Ti3Al2O [P4_132] by r2SCAN meta-GGA => ΔE_hull 0.0 meV atom⁻¹, E_coh per atom 5.30 eV per atom, density of states at the Fermi level 0.37 per eV per atom, bare linear specific-heat coefficient γb 5.28 mJ/(mol K²), ρ 4.35 g cm⁻³
LaCo [R-3m] by r2SCAN+rVV10 => ΔE_hull 54 meV atom⁻¹, E_coh per atom 4.61 eV per atom, density of states at the Fermi level 0.73 per eV per atom, bare linear specific-heat coefficient γb 3.42 mJ/(mol K²), ρ 6.52 g cm⁻³
Hf3Ti [P63/mmc] by r2SCAN meta-GGA => ΔE_hull 32 meV atom⁻¹, E_coh per atom 5.92 eV per atom, density of states at the Fermi level 0.70 per eV per atom, bare linear specific-heat coefficient γb 6.64 mJ/(mol K²), ρ 11.47 g cm⁻³, formation enthalpy with spin-orbit coupling 0.024 eV per atom
MgCuAu4Al2 [R-3m] by r2SCAN meta-GGA => ΔE_hull 38 meV atom⁻¹, E_coh per atom 3.67 eV per atom, density of states at the Fermi level 0.24 per eV per atom, bare linear specific-heat coefficient γb 4.56 mJ/(mol K²), ρ 12.17 g cm⁻³, formation enthalpy with spin-orbit coupling -0.379 eV per atom
ordered NiGe0.25Si0.75 [P2_1/m] by r2SCAN meta-GGA => ΔE_hull 23 meV atom⁻¹, E_coh per atom 4.97 eV per atom, density of states at the Fermi level 0.26 per eV per atom, bare linear specific-heat coefficient γb 1.24 mJ/(mol K²), ρ 6.64 g cm⁻³
Nb11Co4Ir9 [Cmmm] by r2SCAN meta-GGA => ΔE_hull 25 meV atom⁻¹, E_coh per atom 6.86 eV per atom, density of states at the Fermi level 0.47 per eV per atom, bare linear specific-heat coefficient γb 26.4 mJ/(mol K²), ρ 13.65 g cm⁻³, formation enthalpy with spin-orbit coupling -0.449 eV per atom
ZrRh3B [Pm-3m] by r2SCAN meta-GGA => ΔE_hull 36 meV atom⁻¹, E_coh per atom 6.44 eV per atom, density of states at the Fermi level 0.017 per eV per atom, bare linear specific-heat coefficient γb 0.20 mJ/(mol K²), ρ 9.82 g cm⁻³
Ce2CoNi2 [C2/m] by r2SCAN meta-GGA => ΔE_hull 63 meV atom⁻¹, E_coh per atom 4.64 eV per atom, density of states at the Fermi level 0.82 per eV per atom, bare linear specific-heat coefficient γb 9.65 mJ/(mol K²), ρ 8.80 g cm⁻³
LaMgPd2 [Pmmn] by r2SCAN meta-GGA => ΔE_hull 39 meV atom⁻¹, E_coh per atom 4.20 eV per atom, density of states at the Fermi level 0.43 per eV per atom, bare linear specific-heat coefficient γb 4.04 mJ/(mol K²), ρ 7.14 g cm⁻³
Ba8IrAg2 [C2/m] by r2SCAN+rVV10 => ΔE_hull 52 meV atom⁻¹, E_coh per atom 3.02 eV per atom, density of states at the Fermi level 0.66 per eV per atom, bare linear specific-heat coefficient γb 17.2 mJ/(mol K²), ρ 4.56 g cm⁻³, formation enthalpy with spin-orbit coupling -0.126 eV per atom
TbAgAs2 [Pnma] by r2SCAN meta-GGA => ΔE_hull 29 meV atom⁻¹, density of states at the Fermi level 0.12 per eV per atom, bare linear specific-heat coefficient γb 1.08 mJ/(mol K²), ρ 8.37 g cm⁻³
Ag3Zn4 [Immm] by r2SCAN meta-GGA => ΔE_hull 29 meV atom⁻¹, E_coh per atom 2.09 eV per atom, density of states at the Fermi level 0.22 per eV per atom, bare linear specific-heat coefficient γb 3.64 mJ/(mol K²), ρ 9.07 g cm⁻³
La3ZrSb5 [P6_3/mcm] by r2SCAN+rVV10 => ΔE_hull 0.0 meV atom⁻¹, E_coh per atom 4.88 eV per atom, density of states at the Fermi level 0.35 per eV per atom, bare linear specific-heat coefficient γb 7.38 mJ/(mol K²), ρ 7.24 g cm⁻³, formation enthalpy with spin-orbit coupling -1.258 eV per atom
Y4Al3Sn [Pmm2] by r2SCAN meta-GGA => ΔE_hull 43 meV atom⁻¹, E_coh per atom 4.41 eV per atom, density of states at the Fermi level 0.57 per eV per atom, bare linear specific-heat coefficient γb 10.64 mJ/(mol K²), ρ 4.43 g cm⁻³, formation enthalpy with spin-orbit coupling -0.591 eV per atom
Mg6Pd5Zn [Immm] by r2SCAN meta-GGA => ΔE_hull 17 meV atom⁻¹, E_coh per atom 3.30 eV per atom, density of states at the Fermi level 0.32 per eV per atom, bare linear specific-heat coefficient γb 9.1 mJ/(mol K²), ρ 6.45 g cm⁻³
MnAu7 [I4/mmm] by r2SCAN meta-GGA => ΔE_hull 7 meV atom⁻¹, E_coh per atom 3.52 eV per atom, density of states at the Fermi level 0.28 per eV per atom, bare linear specific-heat coefficient γb 5.20 mJ/(mol K²), ρ 17.24 g cm⁻³, formation enthalpy with spin-orbit coupling -0.123 eV per atom
SrAg2PbF8 [Pmmm] by r2SCAN meta-GGA => ΔE_hull 65 meV atom⁻¹, E_coh per atom 3.76 eV per atom, density of states at the Fermi level 0.12 per eV per atom, bare linear specific-heat coefficient γb 3.4 mJ/(mol K²), ρ 6.16 g cm⁻³, formation enthalpy with spin-orbit coupling -2.289 eV per atom
ScZr2Ni4Ge4 [Immm] by r2SCAN meta-GGA => ΔE_hull 0.0 meV atom⁻¹, E_coh per atom 5.26 eV per atom, density of states at the Fermi level 0.55 per eV per atom, bare linear specific-heat coefficient γb 14.3 mJ/(mol K²), ρ 7.58 g cm⁻³
La3Pt4Au2 [C2/m] by r2SCAN meta-GGA => ΔE_hull 59 meV atom⁻¹, E_coh per atom 5.62 eV per atom, density of states at the Fermi level 0.44 per eV per atom, bare linear specific-heat coefficient γb 9.36 mJ/(mol K²), ρ 12.67 g cm⁻³, formation enthalpy with spin-orbit coupling -0.993 eV per atom
MgAg2Ga [P4/mmm] by r2SCAN meta-GGA => ΔE_hull 42 meV atom⁻¹, E_coh per atom 2.66 eV per atom, density of states at the Fermi level 0.25 per eV per atom, bare linear specific-heat coefficient γb 2.36 mJ/(mol K²), ρ 7.38 g cm⁻³
Fr2EuInI6 [Fm-3m] by r2SCAN+rVV10 => ΔE_hull 57 meV atom⁻¹, density of states at the Fermi level 0.51 per eV per atom, bare linear specific-heat coefficient γb 12.0 mJ/(mol K²), ρ 5.11 g cm⁻³, formation enthalpy with spin-orbit coupling -1.385 eV per atom
La4AuPS2 [P2/m] by r2SCAN+rVV10 => ΔE_hull 90 meV atom⁻¹, E_coh per atom 5.65 eV per atom, density of states at the Fermi level 0.66 per eV per atom, bare linear specific-heat coefficient γb 12.48 mJ/(mol K²), ρ 6.53 g cm⁻³, formation enthalpy with spin-orbit coupling -1.858 eV per atom
Ba2AsTe4 [P2_1/m] by r2SCAN+rVV10 => ΔE_hull 96 meV atom⁻¹, E_coh per atom 3.64 eV per atom, density of states at the Fermi level 0.16 per eV per atom, bare linear specific-heat coefficient γb 2.59 mJ/(mol K²), ρ 5.66 g cm⁻³, formation enthalpy with spin-orbit coupling -1.131 eV per atom
La3Ag2Ga [P4/mmm] by r2SCAN meta-GGA => ΔE_hull 20 meV atom⁻¹, E_coh per atom 3.78 eV per atom, density of states at the Fermi level 0.80 per eV per atom, bare linear specific-heat coefficient γb 11.28 mJ/(mol K²), ρ 7.08 g cm⁻³
La3Pd2Pt [Cmmm] by r2SCAN meta-GGA => ΔE_hull 92 meV atom⁻¹, E_coh per atom 5.18 eV per atom, density of states at the Fermi level 0.76 per eV per atom, bare linear specific-heat coefficient γb 10.80 mJ/(mol K²), ρ 9.27 g cm⁻³, formation enthalpy with spin-orbit coupling -0.890 eV per atom
Pt6Zn8Al [R-3] by r2SCAN meta-GGA => ΔE_hull 92 meV atom⁻¹, E_coh per atom 3.83 eV per atom, density of states at the Fermi level 0.36 per eV per atom, bare linear specific-heat coefficient γb 12.6 mJ/(mol K²), ρ 11.89 g cm⁻³, formation enthalpy with spin-orbit coupling -0.511 eV per atom
Ti5Mn [P4/mmm] by r2SCAN meta-GGA => ΔE_hull 62 meV atom⁻¹, E_coh per atom 4.42 eV per atom, density of states at the Fermi level 1.00 per eV per atom, bare linear specific-heat coefficient γb 14.10 mJ/(mol K²), ρ 5.07 g cm⁻³
delafossite CoPdO2 [R-3m] by r2SCAN meta-GGA => ΔE_hull 0.0 meV atom⁻¹, E_coh per atom 4.70 eV per atom, density of states at the Fermi level 0.12 per eV per atom, bare linear specific-heat coefficient γb 1.16 mJ/(mol K²), ρ 8.01 g cm⁻³ [measured: Sommerfeld coefficient = 1.28 mJ/(mol K²)]
Y2Ru3Ga5 [Ibam] by r2SCAN meta-GGA => ΔE_hull 11 meV atom⁻¹, E_coh per atom 4.72 eV per atom, density of states at the Fermi level 0.57 per eV per atom, bare linear specific-heat coefficient γb 13.5 mJ/(mol K²), ρ 7.78 g cm⁻³
Ba6AsP2O [P2_1/c] by r2SCAN+rVV10 => ΔE_hull 111 meV atom⁻¹, E_coh per atom 4.08 eV per atom, density of states at the Fermi level 0.31 per eV per atom, bare linear specific-heat coefficient γb 7.2 mJ/(mol K²), ρ 4.79 g cm⁻³
MnRh6Cu [P4/mmm] by r2SCAN meta-GGA => ΔE_hull 61 meV atom⁻¹, E_coh per atom 5.04 eV per atom, density of states at the Fermi level 1.34 per eV per atom, bare linear specific-heat coefficient γb 25.28 mJ/(mol K²), ρ 11.32 g cm⁻³
Sr6AlIr2O12 [C2/m] by r2SCAN meta-GGA => ΔE_hull 0.0 meV atom⁻¹, E_coh per atom 5.49 eV per atom, density of states at the Fermi level 0.06 per eV per atom, bare linear specific-heat coefficient γb 2.7 mJ/(mol K²), ρ 6.65 g cm⁻³, formation enthalpy with spin-orbit coupling -2.518 eV per atom